{"compound": "Sr2HgF6", "space_group": "Immm", "method": "HSE06", "calculated least direct gap [eV]": 5.05, "calculated band gap with spin-orbit coupling [eV]": 4.87, "calculated least direct gap with spin-orbit coupling [eV]": 4.90}
{"compound": "Cs2Pt3Po4", "space_group": "Fmmm", "method": "HSE06", "calculated least direct gap [eV]": 1.13, "calculated band gap with spin-orbit coupling [eV]": 0.77, "calculated least direct gap with spin-orbit coupling [eV]": 0.88}
{"compound": "Na2[B(OH)4]Cl", "space_group": "P4/nmm", "method": "HSE06", "calculated least direct gap [eV]": 6.79}
{"compound": "KVCl2F2", "space_group": "Cmmm", "method": "HSE06", "calculated least direct gap [eV]": 3.16}
{"compound": "GdTi2O5", "space_group": "Pbam", "method": "HSE06", "calculated least direct gap [eV]": 1.76}
{"compound": "RbAgCuBr6", "space_group": "Cm", "method": "HSE06", "calculated least direct gap [eV]": 0.79}
{"compound": "Na5PuS5", "space_group": "C2/m", "method": "HSE06", "calculated least direct gap [eV]": 1.38}
{"compound": "La2Ti2SiO9", "space_group": "C2/m", "method": "HSE06", "calculated least direct gap [eV]": 4.27, "calculated band gap with spin-orbit coupling [eV]": 4.24}
{"compound": "Ba2CuUO6", "space_group": "I4/m", "method": "HSE06", "calculated least direct gap [eV]": 3.16, "calculated band gap with spin-orbit coupling [eV]": 3.04}
{"compound": "wurtzite GeSi", "method": "HSE06", "calculated least direct gap [eV]": 1.10, "calculated band gap with spin-orbit coupling [eV]": 0.91, "experimental value": "Si0.5Ge0.5 (alloy, amorphous): optical gap = 1.45 eV (film, hydrogenated a-Si,Ge:H, about 50 at.% Ge, glow discharge, Tauc plot)"}
{"compound": "K2Ag2SrCl6", "space_group": "C2/m", "method": "HSE06", "calculated least direct gap [eV]": 4.51, "calculated band gap with spin-orbit coupling [eV]": 4.38}
{"compound": "DyFe3(BO3)4", "space_group": "P3121", "method": "HSE06", "remark": "4f levels left out", "calculated least direct gap [eV]": 3.77}
{"compound": "P-phase NaNbO3", "space_group": "Pbcm", "method": "r2SCANh", "calculated least direct gap [eV]": 3.74, "experimental value": "smallest direct gap = 4.45 eV (295 K, spectroscopic ellipsometry)"}
{"compound": "CrHfTiO7", "space_group": "P-1", "method": "r2SCAN+rVV10", "calculated least direct gap [eV]": 2.71}
{"compound": "BaMnBr5", "space_group": "C2/c", "method": "HSE06", "calculated least direct gap [eV]": 1.51}
{"compound": "manganosite (manganese(II) oxide)", "system": "using the r2SCAN+U-optimized structure", "method": "CAM-B3LYP", "calculated least direct gap [eV]": 6.92}
{"compound": "Fe2ScCl8", "space_group": "Cm", "method": "HSE06", "calculated least direct gap [eV]": 1.58}
{"compound": "PbPa2O7", "space_group": "R-3m", "method": "HSE06", "calculated least direct gap [eV]": 2.47, "calculated band gap with spin-orbit coupling [eV]": 1.85, "calculated least direct gap with spin-orbit coupling [eV]": 2.41}
{"compound": "C4H7Al3FN2O12P3", "space_group": "P-1", "method": "HSE06", "calculated least direct gap [eV]": 6.14, "calculated band gap with spin-orbit coupling [eV]": 6.14}
{"compound": "CsK6NaGe4Si4", "space_group": "Pbca", "method": "HSE06", "calculated least direct gap [eV]": 2.24, "calculated band gap with spin-orbit coupling [eV]": 2.23}